Within PBE+D3(BJ), a sheet of Sb₂S₃ in C2/m (2L) is found to have a cleavage energy Ecl of 0.3 J m-2.
rock-salt LiCl in Fm3̄m (-1.5% equibiaxial strain in (110)) was studied in DFT-LDA, where its computed minimum vertical band gap equals 6.158 eV. Measurements on unstrained LiCl (NaCl structure, Fm-3m) find a band gap of 9.5 eV (approximate value).
Within r²SCAN, KInS₂ in C2/c is found to have a magnetization M of 0.0 μB/atom.
Within r²SCAN, Mg₂PtSi in P6₃/mmc is found to have an avg. imaginary dielectric constant from band-to-band transitions (800–2500 nm) of 8.4, a ⟨σ_abs⟩/V over the 700–1350 nm band for a small sphere in H₂O of 6.2 μm² per μm³ and a ⟨σ_abs⟩/V over the 400–700 nm band for a small sphere in H₂O of 13.8 μm² per μm³.
Within GGA-PBEsol, B2 NiAl in Pm-3m is found to have a calculated density of 6.068 g/cm^3, an avg. NN distance rNN of 2.479 Å, a length of lattice vector a of 2.862 Å and a mean bond length between the Ni site and its 8 nearest neighbours of 2.479 Å. Measurements on it find a density of 5.86 g/cm³ and a = 2.88 Å (B2, kappa-iii precipitate in cast nickel-aluminium bronze).
titanite-type CaAlTaO₅ was studied in G0W0@r2SCAN, where its minimum direct G0W0 band gap (r2SCAN starting point) equals 6.48 eV and its difference between the direct and fundamental band gaps (G0W0 from r2SCAN) equals 0.10 eV.
Within r2SCAN+U, InVF₃ in C2/m is found to have a magnetization M of 0.0 μB/atom.
Within GGA-PBEsol, B1 CdS is found to have an incompressibility of 84 GPa. Experimentally, CdS (P63mc) has a bulk modulus of 62 GPa.